{"formula": "BaLa2ZnO5", "sg": "I4/mcm, tetragonal", "xc": "HSE06+D3", "atomic volume [Å³ per atom]": 14.8, "measured": "volume 15.37 Å³/atom (diffraction)"}